DFT results

When Hf2Si (space group I4/mcm, #140) is calculated with r²SCAN, the phonon-limited in-plane resistivity ρ_ab at room temperature is 34.61 micro-ohm cm, the c-axis resistivity due to electron-phonon scattering at room temperature is 14.14 micro-ohm cm, the electron-phonon coupling constant λ is 0.254 and the mean free path l_e of conduction electrons at room temperature is 10.26 nm.
We ran PBEsol on TaMoN2 (space group P-6m2, #187) (remark: doubtful) and found that its phonon-limited in-plane resistivity ρ_ab at room temperature is 38.94 micro-ohm cm, its c-axis resistivity due to electron-phonon scattering at room temperature is 26.75 micro-ohm cm and its electron-phonon coupling constant λ is 1.071.
We ran r²SCAN on L10 NiCu and found that its phonon-limited in-plane resistivity ρ_ab at room temperature is 3.937 micro-ohm cm, its c-axis resistivity due to electron-phonon scattering at room temperature is 4.194 micro-ohm cm, its electron-phonon coupling constant λ is 0.138 and its mean free path l_e of conduction electrons at room temperature is 19.26 nm.
We ran r²SCAN on hexagonal MoP (external pressure of 4 GPa) and found that its phonon-limited in-plane resistivity ρ_ab at room temperature is 11.76 micro-ohm cm, its c-axis resistivity due to electron-phonon scattering at room temperature is 8.558 micro-ohm cm, its electron-phonon coupling constant λ is 0.274 and its mean free path l_e of conduction electrons at room temperature is 11.23 nm.
We ran r²SCAN on HfMoN2 (space group P-6m2, #187) (remark: doubtful) and found that its phonon-limited in-plane resistivity ρ_ab at room temperature is 116.8 micro-ohm cm, its c-axis resistivity due to electron-phonon scattering at room temperature is 163.8 micro-ohm cm, its electron-phonon coupling constant λ is 1.473 and its mean free path l_e of conduction electrons at room temperature is 1.157 nm.
When HfNbSi (space group P3m1, #156) (cell parameters taken from HfMoSi) is calculated with PBEsol, the phonon-limited in-plane resistivity ρ_ab at room temperature is 23.51 micro-ohm cm, the c-axis resistivity due to electron-phonon scattering at room temperature is 41.31 micro-ohm cm, the electron-phonon coupling constant λ is 0.520 and the mean free path l_e of conduction electrons at room temperature is 4.502 nm.
We ran PBEsol on W3Nb2 (space group R-3m, #166) (cell parameters taken from W3Mo2) and found that its phonon-limited in-plane resistivity ρ_ab at room temperature is 3.896 micro-ohm cm, its c-axis resistivity due to electron-phonon scattering at room temperature is 4.092 micro-ohm cm, its electron-phonon coupling constant λ is 0.217 and its mean free path l_e of conduction electrons at room temperature is 21.54 nm.
We ran PBEsol on L12 ScAl3 ((111) biaxial strain, ε = +0.8%) and found that its phonon-limited in-plane resistivity ρ_ab at room temperature is 6.848 micro-ohm cm, its c-axis resistivity due to electron-phonon scattering at room temperature is 6.728 micro-ohm cm, its electron-phonon coupling constant λ is 0.201 and its mean free path l_e of conduction electrons at room temperature is 20.85 nm.
When ZrTaC2 (space group P4/nmm) (2 + 2 superlattice) is calculated with PBEsol, the phonon-limited in-plane resistivity ρ_ab at room temperature is 19.67 micro-ohm cm, the c-axis resistivity due to electron-phonon scattering at room temperature is 28.95 micro-ohm cm, the electron-phonon coupling constant λ is 0.500 and the mean free path l_e of conduction electrons at room temperature is 6.807 nm.
When hcp Os is calculated with r²SCAN, the phonon-limited in-plane resistivity ρ_ab at room temperature is 8.594 micro-ohm cm, the c-axis resistivity due to electron-phonon scattering at room temperature is 5.697 micro-ohm cm, the electron-phonon coupling constant λ is 0.438 and the mean free path l_e of conduction electrons at room temperature is 8.266 nm. As measured, it has a resistivity of 8.1 μΩ cm (polycrystal, 273 K, handbook value) and an electron–phonon coupling constant of 0.4.
We ran PBEsol on AgAl3 (space group I4/mmm, #139) and found that its phonon-limited in-plane resistivity ρ_ab at room temperature is 6.197 micro-ohm cm, its c-axis resistivity due to electron-phonon scattering at room temperature is 6.797 micro-ohm cm, its electron-phonon coupling constant λ is 0.539 and its mean free path l_e of conduction electrons at room temperature is 10.96 nm.
We ran PBEsol on shandite-type Ni3Sn2S2 (space group R-3m) and found that its phonon-limited in-plane resistivity ρ_ab at room temperature is 34.58 micro-ohm cm, its c-axis resistivity due to electron-phonon scattering at room temperature is 80.08 micro-ohm cm, its electron-phonon coupling constant λ is 0.398 and its mean free path l_e of conduction electrons at room temperature is 5.850 nm. Experimentally, it has a resistivity of 40 μΩ cm (polycrystal, 98% dense, 300 K, Linseis LSR3-800).
We ran r²SCAN on MoIr3 (space group P-6m2, #187) and found that its phonon-limited in-plane resistivity ρ_ab at room temperature is 12.88 micro-ohm cm, its c-axis resistivity due to electron-phonon scattering at room temperature is 21.72 micro-ohm cm, its electron-phonon coupling constant λ is 0.501 and its mean free path l_e of conduction electrons at room temperature is 5.144 nm.
When GeP3 (space group R-3m, #166) is calculated with PBEsol, the phonon-limited in-plane resistivity ρ_ab at room temperature is 34.70 micro-ohm cm, the c-axis resistivity due to electron-phonon scattering at room temperature is 15.72 micro-ohm cm, the electron-phonon coupling constant λ is 0.396 and the mean free path l_e of conduction electrons at room temperature is 10.03 nm.
When rock-salt ZrN ((001) biaxial strain, ε = +3.6%) is calculated with r²SCAN, the phonon-limited in-plane resistivity ρ_ab at room temperature is 26.50 micro-ohm cm, the c-axis resistivity due to electron-phonon scattering at room temperature is 15.34 micro-ohm cm, the electron-phonon coupling constant λ is 1.148 and the mean free path l_e of conduction electrons at room temperature is 3.400 nm. When unstrained ZrN (Fm-3m) is measured, the resistivity is 21.1 μΩ cm (298 K) and the electron–phonon coupling constant is 0.67. When unstrained ZrN (cubic, Fm-3m) is measured, the resistivity is 20 μΩ cm (293 K).
We ran PBEsol on B11 TiAg (space group P4/nmm, #129) and found that its phonon-limited in-plane resistivity ρ_ab at room temperature is 8.750 micro-ohm cm and its mean free path l_e of conduction electrons at room temperature is 19.91 nm.
When Ti2CSn (space group P6_3/mmc, #194) (cell parameters taken from Ti2CGe) is calculated with PBEsol, the phonon-limited in-plane resistivity ρ_ab at room temperature is 8.013 micro-ohm cm, the c-axis resistivity due to electron-phonon scattering at room temperature is 14.68 micro-ohm cm, the electron-phonon coupling constant λ is 0.214 and the mean free path l_e of conduction electrons at room temperature is 14.11 nm.
We ran PBEsol on WMo2 (space group I4/mmm) (on the lattice of TiMo2) and found that its phonon-limited in-plane resistivity ρ_ab at room temperature is 5.595 micro-ohm cm, its c-axis resistivity due to electron-phonon scattering at room temperature is 5.986 micro-ohm cm, its electron-phonon coupling constant λ is 0.386 and its mean free path l_e of conduction electrons at room temperature is 13.32 nm.
We ran r²SCAN on bcc Ba (uniaxial [111] strain of -1.2%) and found that its phonon-limited in-plane resistivity ρ_ab at room temperature is 24.27 micro-ohm cm, its c-axis resistivity due to electron-phonon scattering at room temperature is 25.42 micro-ohm cm, its electron-phonon coupling constant λ is 0.220 and its mean free path l_e of conduction electrons at room temperature is 13.76 nm. When unstrained Ba (Im-3m) is measured, the resistivity is 36 μΩ cm (293 K) and the resistivity is 36 μΩ cm (293 K, electrical conductivity).
We ran PBEsol on AlB2-type TiB2 (space group P6/mmm, #191) (external pressure of 4.5 GPa) (remark: doubtful) and found that its phonon-limited in-plane resistivity ρ_ab at room temperature is 5.665 micro-ohm cm and its c-axis resistivity due to electron-phonon scattering at room temperature is 7.085 micro-ohm cm. Experimentally, TiB2 (P6/mmm) at ambient pressure has a resistivity of 6.7 μΩ cm (single crystal, 298 K, 16.5 and 90 deg orientation to growth axis) and a resistivity of 6.5 μΩ cm (single crystal, along c, 293 K).
When beta-Sn (space group I4_1/amd, #141) (+2% biaxial (001) strain at constant perpendicular cell length) is calculated with PBEsol, the phonon-limited in-plane resistivity ρ_ab at room temperature is 10.19 micro-ohm cm, the c-axis resistivity due to electron-phonon scattering at room temperature is 15.26 micro-ohm cm, the electron-phonon coupling constant λ is 0.860 and the mean free path l_e of conduction electrons at room temperature is 7.778 nm. When unstrained Sn (I41/amd) is measured, the electron–phonon coupling constant is 0.72 (tunnelling). When unstrained Sn (tetragonal, I41/amd) is measured, the resistivity is 13.3 μΩ cm (along c, 298 K). When unstrained Sn (β, I41/amd) is measured, the resistivity is 9.9 μΩ cm (single crystal, in the basal plane, 298 K).
We ran r²SCAN on Ti2C (space group R-3m, #166) and found that its phonon-limited in-plane resistivity ρ_ab at room temperature is 24.81 micro-ohm cm, its c-axis resistivity due to electron-phonon scattering at room temperature is 50.05 micro-ohm cm, its electron-phonon coupling constant λ is 0.403 and its mean free path l_e of conduction electrons at room temperature is 4.656 nm.
When 1T-LiTiS2 (space group P-3m1) is calculated with r²SCAN (remark: doubtful), the phonon-limited in-plane resistivity ρ_ab at room temperature is 95.94 micro-ohm cm, the c-axis resistivity due to electron-phonon scattering at room temperature is 528.4 micro-ohm cm, the electron-phonon coupling constant λ is 1.019 and the mean free path l_e of conduction electrons at room temperature is 1.226 nm.
We ran PBEsol on NiAs-type PtSb (space group P63/mmc) and found that its phonon-limited in-plane resistivity ρ_ab at room temperature is 15.66 micro-ohm cm, its c-axis resistivity due to electron-phonon scattering at room temperature is 20.64 micro-ohm cm, its electron-phonon coupling constant λ is 0.615 and its mean free path l_e of conduction electrons at room temperature is 6.695 nm.